Calculated properties

crystal; symmetry; system; measured; functional; remark; calculated energy band gap [eV]
TlCuFeF₆; C2; -; -; HSE06 hybrid DFT; -; 3.8
ordered InTe₀.₂₅Se₀.₂₅S₀.₅; R3m; -; -; rVV10; doubtful: the gap is so narrow that the bands may be crossed or inverted; 0.1
wurtzite magnesium telluride; -; +1.5% shear strain between [11-20] and [1-100]; unstrained MgTe (β, wurtzite, P63mc): band gap = 3.49 eV (direct); HSE06 hybrid DFT; -; 3.3
AcGeIrO₆; P-31c; -; -; HSE06 hybrid DFT; -; 1.6
Ba3CrNb32O56; P1; -; -; HSE06 hybrid DFT; -; 0.9
Sr2CrTaO6; I4/m; -; -; HSE06 hybrid DFT; not the ground state; 3.8
MgZn2Cl6; C2/m; -2.25% biaxial strain in the (001) plane; -; HSE06 hybrid DFT; -; 6.0
NaDy(SO4)2·H2O; P3121; -; -; HSE06 hybrid DFT; 4f levels left out; 7.9
Hf₄CN; I4₁md; -; -; r2SCAN meta-GGA; -; 0.0
Ge₂Si₇C; Imm2; +4.5% shear strain between [010] and [100]; -; vdW-DF2; -; 0.0
Hf₅W; P4/mmm; -; -; r2SCAN+SOC; -; 0.0
NaSr2OsO6; P21/c; -; -; HSE06 hybrid DFT; -; 1.1
LaCu₂CmO₄; P-3m1; -; -; HSE06 hybrid DFT; -; 3.8
cubic titanium hydride; -; +2% uniaxial strain along [110], other dimensions held; unstrained TiH2 (Fm-3m): band gap = 0 eV (metallic, no gap); DFT (PBEsol); -; 0.0
Pt4InB; C2/c; -; -; r2SCAN meta-GGA; -; 0.0
SbAs₃O₆; P2₁; -; -; an optimally tuned hybrid with spin-orbit coupling; -; 5.7
Ti₃Fe₂Pd₂As₄; Pm; -; -; r2SCAN meta-GGA; -; 0.0
Ni₂AlSi₂; P-3m1; -; -; HSE06 hybrid DFT; -; 0.0
C₁₀H₉N₃O₂S₂; P-1; -; -; HSE06 hybrid DFT; -; 2.3
C₁₀H₉BrClNO₂; P2₁; -; -; r2SCAN+rVV10; -; 4.1
Heusler TiPd₂Sn; Fm-3m; -; -; TPSS; -; 0.0
Cu₃Sn; -; slab model of the (0001) surface, about 8 Å thick, with Al for the outermost Sn; -; DFT-LDA; -; 0.0
GeIr2Se5; P2/m; -; -; r2SCAN+rVV10; -; 0.8
Ca₅V₃O₁₂Cl; P6₃/m; -; -; HSE06 hybrid DFT; -; 5.4